composition & method & unit cell volume [Å³] \\
\hline
Bi4Se2S (R-3m, hexagonal axes, Z = 3, least-squares re-refinement of the X-ray powder data of Vorma) & experiment & 617.1 \\
MnCO3 (calcite type, R-3c, hexagonal axes, 30 atoms per cell) & experiment & 307.8 \\
CeAs (Fm-3m, 8 atoms per cell, mean of several published values) & experiment & 224.5 \\
HgH10C6O2 (P21/c, Z = 4, 173 K, diffraction) & experiment & 765.7 \\
BaAu3Si (P4/nmm, Z = 2, single crystal, single-crystal X-ray diffraction) & experiment & 223.3 \\
H13C5SN2ClO2 (P21/m, 48 atoms per cell, 100 K, diffraction) & experiment & 430.5 \\
Ti2AlN (H phase, P63/mmc, 8 atoms per cell, 373 K) & experiment & 105.4 \\
ZrMo2 (Fd-3m, Z = 8, diffraction) & experiment & 440.7 \\
InCuMo2O8 (C2/c, Z = 4, diffraction) & experiment & 550.3 \\
GeTe (cubic, Fm-3m, Z = 4, 663 K) & experiment & 213.8 \\
NaLaP2H4CO7 (P21/c, 64 atoms per cell, 298 K, diffraction) & experiment & 703 \\
Ba2ZnMoO6 (Fm-3m, 40 atoms per cell) & experiment & 532 \\
LaCo5 (CaCu5 type, P6/mmm, Z = 1) & experiment & 90.19 \\
Yb4As3 (I-43d, Z = 4) & experiment & 678.9 \\
Au5Zn8 (gamma-brass type, I-43m, 52 atoms per cell) & experiment & 796.1 \\
Eu3Ga2 (C2/c, Z = 4, diffraction) & experiment & 604.8 \\